Calculations on CsPbInBr6 (space group P312) with r2SCAN+rVV10 yield a ΔE$_{hull}$ of 66 meV per atom, a cohesion energy of 2.94 eV/atom, a ρ$_{calc}$ of 4.20 g/cm^3 and a spin-orbit-corrected formation energy per atom of -1.198 eV/atom.

With r2SCAN meta-GGA, we obtain for Hf$_3$Zn$_4$Ga$_2$ (space group C2/m) a L* (CIELAB colour) of 75, a redness (a*) of -1, a CIE 1976 b* coordinate of 6 and a C* of 6.

Calculations on Ru$_4$FeAl$_3$ (space group P4/mmm) (-1.5% uniaxial strain along [001]) with DFT (PBEsol) yield a unit-cell parameter a of 4.197 Å, a lattice parameter c of 5.851 Å, a ρ$_{calc}$ of 8.719 g/cm^3, an average nearest-neighbor distance ⟨d$_{NN}$⟩ of 2.551 Å, a minimum distance from Ru to its nearest neighbors of 2.544 Å and a maximum first-shell Ru–neighbour separation r$_{max}$ of 2.976 Å.

With r2SCAN with HSE06 band edges, we obtain for antisite sulfur on the aluminum sublattice in BaAl$_4$S$_7$ (space group Pmn2$_1$) (site 4b at 0.25 0.18 0.42) (remark: further charges may be stable) a number of unpaired electrons in the +3 charge state of 0.00, a number of unpaired electrons in the +2 charge state of 1, a number of unpaired electrons in the +1 charge state of 0.00, a number of unpaired electrons in the 0 charge state of 1, a number of unpaired electrons in the -1 charge state of 0.00 and a number of unpaired electrons in the -3 charge state of 0.00.

Calculations on BaCu$_2$SiTe$_4$ (space group I222) with HSE06 + SOC yield a Seebeck coefficient S$_a$ of the undoped material at 300 K of -631 uV/K, a Seebeck coefficient S$_a$ of the undoped material at 600 K of -335 uV/K, a Seebeck coefficient S$_a$ of the undoped material at 900 K of -236 uV/K, an undoped b-axis Seebeck coefficient at 300 K of 258 uV/K, an undoped b-axis Seebeck coefficient at 600 K of 152 uV/K and an undoped b-axis Seebeck coefficient at 900 K of 108 uV/K.

Calculations on LaMnSi$_2$ (space group Cmcm) with DFT (PBEsol) yield a ρ(300 K) of 260.0 micro-ohm cm.

Calculations on Ta$_2$O$_5$ (space group Cmcm) (at 600 K) with r2SCAN meta-GGA yield a median heat-carrier speed in the most thermally conductive direction of 2.5 km/s and a median τ of heat-carrying phonons along the κ$_{max}$ direction of 3.7 ps.

Calculations on K4ZnP2 (space group R-3m) with r2SCAN + SOC (remark: The undoped crystal's own electrons and holes change the coefficient by 10 μV/K or more up to 10¹⁸ per cm³ at 900 K, and the second set's often at heavier doping and lower temperature too. Those values hang on the gap, and on giving electrons and holes the same relaxation time. r2SCAN usually makes a gap too narrow. HSE06 gives these bands a gap of 1.69 eV) yield a S (undoped, 900 K) of -691 uV/K.

With r2SCAN meta-GGA, we obtain for MnCo$_3$ (space group Immm) an intensity reflection coefficient at 450 nm of 55 %, an intensity reflection coefficient at 550 nm of 58 %, an intensity reflection coefficient at 633 nm of 55 % and an intensity reflection coefficient at 650 nm of 55 %.

Calculations on a dilute solid solution of tantalum in Co$_2$MnAl (space group Fm$\bar{3}$m) with r2SCAN meta-GGA (remark: it replaces Mn; with a chemical potential of -0.3 eV for the replaced atom) yield an enthalpy of dissolution of the solute from its elemental form of -1.08 eV.

Calculations on T′-La$_4$Ni$_3$O$_8$ with r2SCAN+U shifted to the HSE06 gap yield a calculated offset of the absorption onset above the band gap of 0.27 eV, a direct absorption onset at α = 10 μm⁻¹ of 1.75 eV and an ideal PCE at 0.5 μm absorber thickness (direct transitions only) of 21.3 %.

Calculations on Na3ReO4(OH)2 (space group P21/m) with r2SCAN meta-GGA yield an average electron effective mass of 7.20 mₑ.

With r2SCAN meta-GGA, we obtain for La$_2$Ir$_4$Ge$_3$Sb (space group P$\bar{4}$m2) a formation energy of -0.83 eV/atom.

With r2SCAN meta-GGA, we obtain for MoBe$_{22}$ (space group Fd$\bar{3}$m) an interband contribution to ε$_2$ at 0.5 eV of 42, an interband contribution to ε$_2$ at 0.75 eV of 30, an interband contribution to ε$_2$ at 1 eV of 27, an interband contribution to ε$_2$ at 1.25 eV of 31, an interband contribution to ε$_2$ at 1.5 eV of 31 and an interband contribution to ε$_2$ at 2 eV of 32.

Calculations on Fe$_{10}$OF$_{19}$ (space group Amm2) with r2SCAN+U shifted to the HSE06 gap yield a calculated offset of the absorption onset above the band gap of 1.50 eV, a direct absorption onset at α = 10 μm⁻¹ of 3.36 eV, an α at 589 nm (direct transitions only) of 0.00 per μm and an ideal PCE at 0.5 μm absorber thickness (direct transitions only) of 3.4 %.

Calculations on the (100) surface of Zr2MoN3 (space group C2/m) (17.1 Å film) with r2SCAN meta-GGA yield an average nearest-neighbor distance ⟨d$_{NN}$⟩ of 2.174 Å, a height difference between the highest and lowest nuclei in the film of 15.63 Å and a smallest interatomic separation of 2.039 Å.

With r2SCAN meta-GGA, we obtain for HfTiN$_2$ (space group I4$_1$/amd) a L* (CIELAB colour) of 87, a redness (a*) of 2, a CIE 1976 b* coordinate of 37 and a C* of 37.

With r2SCAN meta-GGA, we obtain for Sc$_2$CoGa$_8$ (space group P4/mmm) an intensity reflection coefficient at 450 nm of 60 %, an intensity reflection coefficient at 550 nm of 64 %, an intensity reflection coefficient at 633 nm of 61 % and an intensity reflection coefficient at 650 nm of 61 %.

Calculations on ZrMo$_2$N$_4$ (space group P2$_1$2$_1$2$_1$) with r2SCAN meta-GGA yield a calculated energy band gap of 0.31 eV.

With HSE06 hybrid DFT, we obtain for a nitrogen substitutional on oxygen in delta-SrSiO$_3$ (site 2i at 0.44 0.69 0.86) a (1+/0) thermodynamic transition level above the valence band edge of 0.50 eV, a (1+/0) thermodynamic transition level below the conduction band edge of 5.69 eV, a (0/1−) thermodynamic transition level above the valence band edge of 2.46 eV and a (0/1−) thermodynamic transition level below the conduction band edge of 3.73 eV.

With r2SCAN+rVV10, we obtain for C$_{12}$H$_{13}$B$_2$N (space group P$\bar{1}$) an average C Bader charge of 0.01 e, an average H Bader charge of -0.19 e, an average B Bader charge of 1.87 e and an average N Bader charge of -1.33 e.

Calculations on MgTaN2 (space group P4/mmm) with r2SCAN meta-GGA yield an interband contribution to ε$_2$ at 3 eV of 3.1 and an interband contribution to ε$_2$ at 5 eV of 6.3.

With r2SCAN meta-GGA, we obtain for MgTi$_2$O$_2$(PO$_4$)$_2$ (space group P2$_1$/c) a relative change in cell parameter a (%) for a relative volume change of 1% of 0.19, an axial strain ε$_b$ (%) at a volume strain of 1% of 0.43 and a per cent change in c-axis length for a unit-cell volume change of 1 per cent of 0.49.

When Ni2In3 (P-3m1) is measured, the formation enthalpy is -104 kJ/mol (at 298 K). Calculations on Ni$_2$In$_3$ (space group P$\bar{3}$m1) with r2SCAN meta-GGA yield a formation energy of -0.22 eV/atom.